First-principles data

Mg2SeS in P4/mmm, no. 123 was studied in DFT (PBEsol), where its mean linear thermal expansion coefficient at 300 K equals 16.92 10⁻⁶/K, its mean Grüneisen parameter at 300 K equals 1.780, its heat capacity at constant pressure at 300 K equals 94.92 J/(mol K) and its entropy at 298.15 K equals 118.24 J/(mol K).
Within a learned potential, harmonic, at constant volume, on a structure that the potential relaxed and DFT didn't, AgLi4I5 in I-4, no. 82 is found to have a harmonic heat capacity at 298 K by a learned potential of 233 J/(mol K).
Sr4As2O in I4/mmm, no. 139 (element: Sr) was studied in r2SCAN+rVV10, harmonic, where its ratio of the lowest phonon gap's upper edge to its lower (1 if there is no gap) by r2SCAN equals 1.45, its zero-point energy by r2SCAN equals 26.5 meV per atom, its vibrational entropy at 298 K by r2SCAN equals 277.9 J/(mol K), its harmonic heat capacity at 298 K by r2SCAN equals 165.2 J/(mol K), its mean frequency of Sr's vibrations by r2SCAN equals 112 cm⁻¹ and its root-mean-square displacement of Sr along one axis at 298 K by r2SCAN equals 0.117 Å.
Within harmonic phonons in HSE06 (as a correction to r2SCAN's), Li5NpO6 in C2/m (element: Np) is found to have a ratio of the lowest phonon gap's upper edge to its lower (1 if there is no gap) by HSE06 of 1.00, a zero-point energy by HSE06 of 64.7 meV per atom, a vibrational entropy at 298 K by HSE06 of 222 J/(mol K), a harmonic heat capacity at 298 K by HSE06 of 234 J/(mol K), a mean frequency of Np's vibrations by HSE06 of 187 cm⁻¹ and a mean force constant of Np by HSE06 of 977 N/m.
Within a learned potential, harmonic, at constant volume, on a structure that the potential relaxed and DFT didn't, K2TlCl3 in C2/m is found to have a harmonic heat capacity at 298 K by a learned potential of 145.8 J/(mol K).
Within DFT (PBEsol), Mg4Se3S in Pm-3m, no. 221 is found to have a mean linear thermal expansion coefficient at 300 K of 17.41 10⁻⁶/K, a mean Grüneisen parameter at 300 K of 1.800, a heat capacity at constant pressure at 300 K of 191.84 J/(mol K) and an entropy at 298.15 K of 251.68 J/(mol K).
NaSbF6 in P312, no. 149 was studied in a learned potential, harmonic, at constant volume, on a structure that the potential relaxed and DFT didn't, where its harmonic heat capacity at 298 K by a learned potential equals 161.6 J/(mol K).
Within PBEsol, quasi-harmonic to first order, at constant pressure, with the electrons' part, if any, Sc7P3 in P63mc, no. 186 is found to have a heat capacity at constant pressure at 300 K by PBEsol of 240 J/(mol K).
Within PET-OMAD-S (machine-learned potential), Zn4Li4AsP3 in P-43m, no. 215 is found to have a mean linear thermal expansion coefficient at 300 K of 15.68 10⁻⁶/K, a mean Grüneisen parameter at 300 K of 1.308, a heat capacity at constant pressure at 300 K of 268.3 J/(mol K) and an entropy at 298.15 K of 311.8 J/(mol K).
Within r2SCAN, harmonic, Be3NiCo2 in Cmcm, no. 63 (element: Ni) is found to have a ratio of the lowest phonon gap's upper edge to its lower (1 if there is no gap) by r2SCAN of 1.74, a zero-point energy by r2SCAN of 68.6 meV per atom, a vibrational entropy at 298 K by r2SCAN of 100.8 J/(mol K), a mean frequency of Ni's vibrations by r2SCAN of 233 cm⁻¹, a mean force constant of Ni by r2SCAN of 213 N/m and a root-mean-square displacement of Ni along one axis at 0 K by r2SCAN of 0.037 Å.
rock salt ScSe in Fm-3m, no. 225 was studied in PET-OMAD-S (machine-learned potential), where its mean linear thermal expansion coefficient at 300 K equals 9.771 10⁻⁶/K, its mean Grüneisen parameter at 300 K equals 1.411, its heat capacity at constant pressure at 300 K equals 47.54 J/(mol K) and its entropy at 298.15 K equals 65.24 J/(mol K).
V2MnO7 in P63/m, no. 176 was studied in r2SCAN+U, quasi-harmonic to first order, at constant pressure, where its heat capacity at constant pressure at 300 K by r2SCAN+U equals 177 J/(mol K).
PtPdGe2Se2 in P21, no. 4 was studied in a learned potential, harmonic, at constant volume, on a structure that the potential relaxed and DFT didn't, where its harmonic heat capacity at 298 K by a learned potential equals 139.2 J/(mol K).
Within DFT (PBEsol), zinc blende GaP is found to have a mean linear thermal expansion coefficient at 300 K of 4.947 10⁻⁶/K, a mean Grüneisen parameter at 300 K of 0.700, a heat capacity at constant pressure at 300 K of 43.76 J/(mol K) and an entropy at 298.15 K of 52.40 J/(mol K). Experiment gives it a linear thermal expansion coefficient of 4.65 10⁻⁶/K (295 K), a Grüneisen parameter of 0.76 (high-temperature value, thermal expansion), a heat capacity of 43.8 J/(mol K) (298 K) and a standard entropy of 51 J/(mol K) (cubic).
Within PET-MAD, harmonic, on a structure that the potential relaxed and DFT didn't, MgBa2Cl6 in P21/c, no. 14 is found to have a ratio of the lowest phonon gap's upper edge to its lower (1 if there is no gap) by a learned potential of 1.06, a zero-point energy by a learned potential of 27.0 meV per atom and a vibrational entropy at 298 K by a learned potential of 342.9 J/(mol K).
Within DFT (PBEsol), body-centered cubic Na (remark: doubtful) is found to have a mean linear thermal expansion coefficient at 300 K of 59.01 10⁻⁶/K, a mean Grüneisen parameter at 300 K of 1.218, a heat capacity at constant pressure at 300 K of 26.49 J/(mol K) and an entropy at 298.15 K of 49.17 J/(mol K). Experimentally, it has a linear thermal expansion coefficient of 72 10⁻⁶/K (bcc, 298 K), a Grüneisen parameter of 1.2 (bcc), a heat capacity of 28.19 J/(mol K) (298 K) and a standard entropy of 51.46 J/(mol K) (298 K).
Within a learned potential, harmonic, on a structure that the potential relaxed and DFT didn't, TeSeO4 in P21, no. 4 is found to have a ratio of the lowest phonon gap's upper edge to its lower (1 if there is no gap) by a learned potential of 1.02, a zero-point energy by a learned potential of 65.1 meV per atom and a vibrational entropy at 298 K by a learned potential of 136.2 J/(mol K).
RaSn2P2 in P42mc (element: Ra) was studied in PBEsol, harmonic, at constant volume, where its harmonic heat capacity at 298 K by PBEsol equals 117.5 J/(mol K).
Within a learned potential, harmonic, on a structure that the potential relaxed and DFT didn't, ScCu3Se3 in R-3, no. 148 is found to have a ratio of the lowest phonon gap's upper edge to its lower (1 if there is no gap) by a learned potential of 1.04, a zero-point energy by a learned potential of 26.2 meV per atom and a vibrational entropy at 298 K by a learned potential of 265.3 J/(mol K).
beta-MgPd3 in Pm-3m, no. 221 was studied in DFT (PBEsol), where its lowest optical phonon at the zone centre (negative if imaginary) equals 140.7 cm⁻¹, its mean linear thermal expansion coefficient at 300 K equals 11.89 10⁻⁶/K, its mean Grüneisen parameter at 300 K equals 2.020, its heat capacity at constant pressure at 300 K equals 98.60 J/(mol K) and its entropy at 298.15 K equals 136.80 J/(mol K).
chalcopyrite CdGeAs2 in I-42d, no. 122 was studied in PBEsol, harmonic, where its ratio of the lowest phonon gap's upper edge to its lower by PBEsol (1 if there is no gap) equals 1.14, its zero-point energy by PBEsol equals 28.7 meV per atom, its vibrational entropy at 298 K by PBEsol equals 150.0 J/(mol K) and its harmonic heat capacity at 298 K by PBEsol equals 94.4 J/(mol K). In experiments on CdGeAs2 (I-42d), the standard entropy is 164.1 J/(mol K) and the heat capacity is 96 J/(mol K).
TaH2 in Fm-3m, no. 225 (element: H) was studied in PBEsol, harmonic, where its ratio of the lowest phonon gap's upper edge to its lower (1 if there is no gap) by PBEsol equals 7.38, its zero-point energy by PBEsol equals 165.5 meV per atom, its vibrational entropy at 298 K by PBEsol equals 43.2 J/(mol K), its harmonic heat capacity at 298 K by PBEsol equals 28.5 J/(mol K), its mean frequency of H's vibrations by PBEsol equals 1277 cm⁻¹ and its root-mean-square displacement of H along one axis at 298 K by PBEsol equals 0.132 Å.
Zn2Au4Na in I4/mmm, no. 139 was studied in PBEsol, harmonic, where its ratio of the lowest phonon gap's upper edge to its lower (1 if there is no gap) by PBEsol equals 1.07, its zero-point energy by PBEsol equals 20.4 meV per atom and its vibrational entropy at 298 K by PBEsol equals 311.5 J/(mol K).
Sn4Mg4Sr in P4/mmm, no. 123 (element: Sr) was studied in a learned potential, harmonic, on a structure that the potential relaxed and DFT didn't, where its ratio of the lowest phonon gap's upper edge to its lower (1 if there is no gap) by a learned potential equals 1, its zero-point energy by a learned potential equals 23.4 meV per atom, its vibrational entropy at 298 K by a learned potential equals 371.7 J/(mol K), its mean frequency of Sr's vibrations by a learned potential equals 77 cm⁻¹ and its root-mean-square displacement of Sr along one axis at 298 K by a learned potential equals 0.135 Å.
B1 ZnO (6 GPa) was studied in PET-OMAD-S (machine-learned potential), where its mean linear thermal expansion coefficient at 300 K equals 11.14 10⁻⁶/K, its mean Grüneisen parameter at 300 K equals 1.944, its heat capacity at constant pressure at 300 K equals 43.34 J/(mol K) and its entropy at 298.15 K equals 45.76 J/(mol K). Experiment gives ZnO (Fm-3m) a linear thermal expansion coefficient of 15.9 10⁻⁶/K (nanostructure, 298 K, X-ray powder diffraction). Experiment gives ZnO (P63mc) at ambient pressure a standard entropy of 44 J/(mol K) (298 K). Experiment gives ZnO (wurtzite, P63mc) at ambient pressure a Grüneisen parameter of 0.801 (298 K, thermodynamic, from expansion, bulk modulus and heat capacity) and a heat capacity of 40.26 J/(mol K) (298 K).
stishovite (SiO2) in P42/mnm (at 8 GPa) was studied in DFT (PBEsol), where its entropy at 298.15 K equals 24.177 J/(mol K). Measurements on SiO2 (P42/mnm) at ambient pressure find a standard entropy of 24 J/(mol K) (polycrystal, 298.15 K, thermal relaxation calorimetry).
Within DFT (PBEsol), rock salt ScP is found to have a mean linear thermal expansion coefficient at 300 K of 9.228 10⁻⁶/K, a mean Grüneisen parameter at 300 K of 1.431, a heat capacity at constant pressure at 300 K of 44.68 J/(mol K) and an entropy at 298.15 K of 46.38 J/(mol K).
Within r2SCAN, harmonic, PbPd2Ho in Fm-3m, no. 225 is found to have a ratio of the lowest phonon gap's upper edge to its lower (1 if there is no gap) by r2SCAN of 1, a zero-point energy by r2SCAN of 15.2 meV per atom and a vibrational entropy at 298 K by r2SCAN of 202.8 J/(mol K).
PbAu2Y2 in P42/mnm, no. 136 was studied in PBEsol, quasi-harmonic to first order, at constant pressure, with the electrons' part, if any, where its heat capacity at constant pressure at 300 K by PBEsol equals 127.5 J/(mol K).
IrSrSi in P213, no. 198 was studied in PBEsol, harmonic, where its ratio of the lowest phonon gap's upper edge to its lower (1 if there is no gap) by PBEsol equals 1.19, its zero-point energy by PBEsol equals 30.7 meV per atom and its vibrational entropy at 298 K by PBEsol equals 116.4 J/(mol K).
Within DFT (PBEsol), ZrHfN2 in P4/mmm, no. 123 is found to have a mean linear thermal expansion coefficient at 300 K of 6.118 10⁻⁶/K, a mean Grüneisen parameter at 300 K of 1.807, a heat capacity at constant pressure at 300 K of 80.08 J/(mol K) and an entropy at 298.15 K of 81.72 J/(mol K).
Within PBEsol, quasi-harmonic to first order, at constant pressure, with the electrons' part, if any, Ga5Si11As4 in R3m, no. 160 is found to have a heat capacity at constant pressure at 300 K by PBEsol of 436 J/(mol K).